- barium manganese oxide Ba2Mn2O5 in Ama2: r2SCAN+U calculated lowest direct bandgap 2.15 eV
- trigonal elemental selenium in P3121, 600 K: r2SCAN+rVV10 lattice thermal conductivity κL 1.1 W/(m·K), κL (isotopically pure) 1.1 W/(m·K), lattice thermal conductivity κL for 100 nm grains 0.98 W/(m·K), lattice thermal diffusivity 0.73 mm²/s, CV/V 1.53 MJ/(m³ K), heat-capacity-weighted relative anharmonic linewidth (% of phonon frequency) 6.0
- BaSrZnAs2 in Cmc21: r2SCAN + spin-orbit coupling (remark: The undoped crystal's own electrons and holes change the coefficient by 10 μV/K or more up to 10¹⁸ per cm³ at 900 K, and the second set's often at heavier doping and lower temperature too. Those values hang on the gap, and on giving electrons and holes the same relaxation time. r2SCAN usually makes a gap too narrow. HSE06 gives these bands a gap of 1.08 eV) Sa (undoped, 600 K) -203 μV/K, Sa (undoped, 900 K) -203 μV/K, thermopower S (undoped, b direction, 600 K) 79 μV/K, thermopower S (undoped, b direction, 900 K) 134 μV/K, thermoelectric power of the undoped crystal parallel to the c axis at 600 K -330 μV/K, thermoelectric power of the undoped crystal parallel to the c axis at 900 K -164 μV/K
- Ga4Bi intermetallic in Imma: r2SCAN meta-GGA formation energy from the elements 0.15 eV per atom
- wakefieldite (cerium(III) vanadate): r2SCAN+U relative change in magnetic moment per unit volumetric strain, (dM/M)/(dV/V) 0.41, B 110 GPa [experimental value: bulk modulus = 112 GPa (powder, high-pressure XRD)]
- spinel nickel orthogermanate, (111) slab, terminated by half a layer of Ni, with 4 O beneath, from the bulk band edges: HSE06 hybrid DFT VBM depth below vacuum 5.44 eV
- Nb3TeSe8 in C2/m: r2SCAN+D3(BJ) average nearest-neighbor distance around Te (CN = 4) 2.700 angstrom, average nearest-neighbor distance around Nb (CN = 4) 2.588 angstrom
- rubidium mercury zinc fluoride RbHgZnF6 in C2/m: r2SCAN meta-GGA Bader volume averaged over Rb sites 29.9 Å3, Bader volume averaged over Hg sites 16.8 Å3, Bader volume averaged over Zn sites 7.8 Å3, Bader volume averaged over F sites 15.6 Å3